Calculated properties

Calculations on rock-salt NbC (under biaxial strain of -1.6% in the (001) plane) with PBEsol yield an electron-phonon resistivity at 300 K of 16.0 micro-ohm cm. When unstrained NbC (Fm-3m) is measured, the resistivity is 35 μΩ cm (295 K, handbook value).

Calculations on NaAuCd4As2 (space group R-3m) with PBEsol yield an electron-phonon resistivity at 300 K of 18.4 micro-ohm cm.

With PBEsol, we obtain for TiTaW2 (space group P4mm) an electron-phonon resistivity at 300 K of 17.1 micro-ohm cm.

Calculations on HfAl3 (space group Pm-3m) (lattice fixed to that of HfIr3) with r2SCAN yield an electron-phonon resistivity at 300 K of 6.1 micro-ohm cm. As measured, unstrained HfAl3 (I4/mmm) has a resistivity of 16.8 μΩ cm (293 K).

With PBEsol, we obtain for MgHg (space group Pm-3m) an electron-phonon resistivity at 300 K of 6.2 micro-ohm cm.

With r2SCAN, we obtain for bcc Na an electron-phonon resistivity at 300 K of 3.0 micro-ohm cm. As measured, it has a resistivity of 4.75 μΩ cm (298 K).

With r2SCAN, we obtain for CoTe2 (space group P-3m1) an electron-phonon resistivity at 300 K of 26.6 micro-ohm cm.

Calculations on NbTa2C3 (space group P-3m1) (lattice fixed to that of HfTa2C3) with PBEsol yield an electron-phonon resistivity at 300 K of 21.4 micro-ohm cm.